DFT results

[PBEsol+DMFT] rhombohedral Cl6KMo in #148: Sommerfeld coefficient γ = 64.192 mJ/(mol K²)
[PET-OMAD-S (machine-learned potential)] B1 rubidium chloride (RbCl): linear CTE α_avg (300 K) = 37.38 ppm/°C, mode-averaged Grüneisen parameter at T = 300 K = 1.563, isobaric heat capacity at 300 K = 51.60 J/(mol K), S(298.15 K) = 95.84 J/(mol K); vs measured: linear thermal expansion coefficient 40.2 10⁻⁶/K (295 K, compiled room-temperature measurements), Grüneisen parameter 0 (NaCl structure, low-temperature limit (T to 0 K)), heat capacity 52.41 J/(mol K) (298 K), standard entropy 95.9 J/(mol K) (B1, 298.15 K)
[PBEsol+DMFT] Co3Ni3In2 in R3m: Sommerfeld coefficient γ = 33.184 mJ/(mol K²)
[r²SCAN+rVV10] Nb3Te5 in P1: E_hull = 46 meV/atom, atomisation energy per atom = 4.61 eV/atom, Fermi-level density of states = 0.21 per eV per atom, band value of the electronic specific heat coefficient = 3.92 mJ/(mol K²), theoretical density = 7.46 g/cm3, DFT+SOC formation energy = -0.500 eV/atom